Computed values

| formula | space group | case | method | remark | electronic specific heat coefficient [mJ/(mol K²)] | observed |
|---|---|---|---|---|---|---|
| Zr-Fe-Co compound Zr2Fe3Co | P63/mmc, no. 194 | - | PBEsol+DMFT | - | 45.246 | - |
| nickel aluminum selenide (Ni2Al2Se5) | P-3m1, no. 164 | freestanding sheet, 2 monolayers | PBEsol+DMFT | not the ground state | 13.995 | - |
| Nb-Fe-Zn compound Nb3Fe8Zn | P3m1, no. 156 | - | PBEsol+DMFT | not the ground state | 81.95 | - |
| B19 MoRh | Pmma, no. 51 | - | PBEsol+DMFT | - | 4.062 | - |
| Fe-Co compound FeCo8 | I4/mmm, no. 139 | - | PBEsol+DMFT | - | 104.40 | - |
| Rh-Co compound Rh3Co4 | R-3m, no. 166 | - | PBEsol+DMFT | - | 83.02 | - |
| titanium vanadium nitride (Ti2V2N) | P4/mmm, no. 123 | - | PBEsol+DMFT | - | 16.805 | - |
| Mn-Ga compound MnGa4 | Im-3m, no. 229 | (110) plane strained biaxially by -1% | PBEsol+DMFT | not the ground state | 16.730 | MnGa4 (Im-3m): Sommerfeld coefficient = 9.15 mJ/(mol K²) (at low temperatures, by relaxation calorimetry, on several crystals glued together) |
| Mg-Ti-Pt compound MgTi2Pt2 | P4/mbm, no. 127 | (100) slab, d_slab = 3.8 Å | PBEsol+DMFT | - | 24.065 | - |
| cubic SrRuO3 | Pm-3m | - | PBEsol+DMFT | - | 38.710 | SrRuO3 (Pnma): Sommerfeld coefficient = 33 mJ/(mol K²) |
| Ti-Ni compound Ti3Ni | Pm-3n, no. 223 | - | PBEsol+DMFT | - | 21.204 | - |
| cesium nickel arsenide (CsNiAs) | P-1, no. 2 | - | PBEsol+DMFT | - | 7.173 | - |
| Ti3Mn2Fe | P4/mmm | +3% biaxial strain in the (001) plane | PBEsol+DMFT | - | 18.912 | - |
| Ni-Ag-In compound NiAgIn2 | P-3m1, no. 164 | - | PBEsol+DMFT | - | 4.372 | - |
| TaCo2Ga | Fm-3m | (110) surface, 4.2 Å film | PBEsol+DMFT | - | 11.372 | - |
| nickel tin antimonide (Ni4SnSb) | P4mm, no. 99 | [001], [110] shear strain component = +4.5% | PBEsol+DMFT | - | 13.158 | - |